Calculated properties

1. tetragonal Co2IrSi6 (space group I4/mmm, no. 139): SevenNet-0 (machine-learned potential) lowest optical-branch frequency at the BZ center (negative for an imaginary mode) 82.04 cm⁻¹
2. orthorhombic WFeSi (space group Cmcm, no. 63): DFT-r2SCAN maximum on-site magnetic moment 1.68 μ_B, spontaneous magnetization 0.00 T, spin polarization ratio at the Fermi energy (absolute value) 0.0 %, magnetic energy difference ΔE = E_other − EFM (lowest-energy other order) -7 meV per magnetic atom
3. trigonal Zr3TiPb2N2 (space group P3m1, no. 156): PBEsol with the coupling to phonons electronic heat capacity coefficient γel 11.68 mJ/(mol K²)
4. trigonal WMoS3Se (space group P3m1, no. 156), +2% biaxial strain in the (0001) plane: r²SCAN+D3(BJ)-ATM ε(0) 12
5. Co6Zn (space group R-3): DFT-r2SCAN maximum on-site magnetic moment 1.89 μ_B, spontaneous magnetization 1.59 T, spin polarization ratio at the Fermi energy (absolute value) 66 %
6. cubic LiPtCd2 (space group Fm-3m, no. 225): r²SCAN, for the best-conducting or the mean polarisation (remark: above a zero of ε1 at 6.42 eV that is too damped to count) first plasmon energy Ep (best-conducting or mean polarisation) 11.50 eV
7. cubic Sc3AlBr3 (space group Pm-3m, no. 221), element: Sc: PBEsol, harmonic one-dimensional root mean square displacement of scandium atoms at 298 K (PBEsol) 0.094 Å
8. monoclinic ZrMoSb4 (space group Cm, no. 8): DFT-r2SCAN net magnetization 0.0 μ_B/atom
9. trigonal Al2SeS (space group P-3m1, no. 164), freestanding sheet, 3 layers: PBE+D3(BJ) cleavage energy 0.3 J m-2
10. tetragonal TlBaLaCuO5 (space group P4mm, no. 99): DFT-r2SCAN ρ 7.78 g/cm³, E_hull (compound itself excluded from the hull) 2 meV/atom, crystal binding energy relative to isolated atoms 5.01 eV/atom
11. zinc-blende BeS (space group F-43m), +3% uniaxial strain along [111]: DFT-PBEsol lowest optical-branch frequency at the BZ center (negative for an imaginary mode) 541.9 cm⁻¹
12. CaZn2P2 (space group P-3m1): DFT-PBEsol lattice parameter along the a axis 3.987 Å, lattice constant c 6.732 Å, ρ 4.171 g/cm³, mean nearest-neighbour (NN) spacing 2.506 Å, minimum distance from P to its nearest neighbors 2.408 Å, longest P bond length in the first coordination shell 2.503 Å; vs experimental value: a = 4.038, c = 6.836 Å (trigonal P-3m1 Zintl phase, powder X-ray diffraction refinement)
13. cubic LiAgPo (space group F-43m, no. 216): DFT-HSE06 computed energy band gap 0.5 eV
14. NaLi2Br3 (space group Cc): DFT-r2SCAN ε(0) 5
15. rock-salt SrS (space group Fm-3m): DFT-PBEsol lattice parameter along the a axis 5.968 Å, ρ 3.739 g/cm³, mean nearest-neighbour (NN) spacing 2.984 Å, minimum distance from S to its nearest neighbors 2.984 Å, longest S bond length in the first coordination shell 2.984 Å; vs experimental value: a = 6.01 Å (rock salt), density 3.64 g/cm³ (pycnometry)
16. KB6 (space group Pm-3m): PBEsol with the coupling to phonons electronic heat capacity coefficient γel 4.02 mJ/(mol K²)
17. monoclinic Sr3Ca3Mn4O14 (space group Cm, no. 8): DFT-r2SCAN net magnetization 0.0 μ_B/atom
18. PdS2, neutral S on the Pd site (S_{Pd}) in a sheet, 24-atom cell: DFT-r2SCAN thickness between the outermost atoms 1.611 Å, average outward displacement of the defect's nearest neighbors 0.107 Å, displacement d_max of the most displaced host atom 0.185 Å
19. tetragonal SrPd2In2 (space group I4/mmm, no. 139): DFT-r2SCAN width of the photon-energy range with indefinite permittivity 0.00 eV, chroma C* 26, L* 86, CIELAB red–green component -6, color coordinate b* 25, minimum ħω_p over polarizations 4.53 eV
20. ideal β-cristobalite GeO2, -2% biaxial strain in the (110) plane: AM05 computed energy band gap 2.3 eV; vs experimental value: unstrained GeO2 (rutile, P42/mnm): band gap 4.6 eV
21. tetragonal Sr2As (space group I4/mmm, no. 139): DFT-PBEsol computed energy band gap 0.0 eV
22. monoclinic CaMgO4 (space group P2_1/c, no. 14), (001) facet, 10.3 Å film: DFT-PBE (remark: doubtful: it includes the strain energy of another functional's geometry) specific surface energy 0.6 J m-2
23. MgZnSSe (space group P3m1): DFT-PBEsol volume per atom 22 Å3/atom
24. rhombohedral RbSmTe2 (space group R-3m, no. 166): self-consistent phonons (a learned potential corrected by PBEsol, on DFT's structure as the potential relaxed it when warm) phonon free energy Fph (300 K, SCPH, PBEsol-corrected machine-learning force field) -71.9 meV/atom, average atomic volume at 300 K calculated within SCPH on a PBEsol-corrected potential 37.70 Å3/atom, anharmonicity metric σA (SCPH, T = 300 K, relaxed with an MLFF corrected to the PBEsol level) 0.26
25. cotunnite-type SrH2 (space group Pnma, no. 62): DFT-PBE volume per atom 15 Å3/atom; vs experimental value: volume 14.93 Å³/atom (293 K, diffraction)
26. rhombohedral CoAl (space group R-3m, no. 166): DFT-PBEsol elastic modulus C44 113.4 GPa, Voigt-Reuss-Hill Poisson ratio ν_VRH 0.234, polycrystalline longitudinal sound velocity 7.556 km s⁻¹, aggregate shear-wave velocity VS 4.452 km s⁻¹, Debye temperature from elastic constants 655.7 K; vs experimental value: CoAl (Pm-3m): Debye temperature 630 K (calorimetric, adiabatic low-temperature calorimetry)
27. ZnO (space group F-43m), +1.2% uniaxial strain along [110]: HSE06@PBE computed minimum direct energy gap 2.424 eV; vs experimental value: unstrained ZnO (zinc blende, F-43m): band gap 3.27 eV
28. monoclinic YNbO4 (space group P2/c, no. 13), (001) facet, 10.6 Å film: DFT-PBE mean nearest-neighbour (NN) spacing 1.952 Å, height difference between the highest and lowest nuclei in the film 10.05 Å, minimum nearest-neighbour distance 1.837 Å
29. orthorhombic UO3 (space group Cmcm, no. 63): DFT-r2SCAN bulk modulus B 61 GPa
30. orthorhombic BaGeN2 (space group Cmce, no. 64): an optimally tuned hybrid (PBE-based, with a spin-orbit correction) computed Eg^dir − Eg (optimally tuned hybrid) 0.00 eV
31. Li2HgAl (space group F-43m): linear response in PBEsol dimensionless e-ph coupling constant 0.33
32. rhombohedral La4O2N2Se (space group R3m, no. 160): DFT-r2SCAN (remark: without LO-TO splitting) highest phonon wavenumber at q = 0 (without LO–TO splitting) 469 cm⁻¹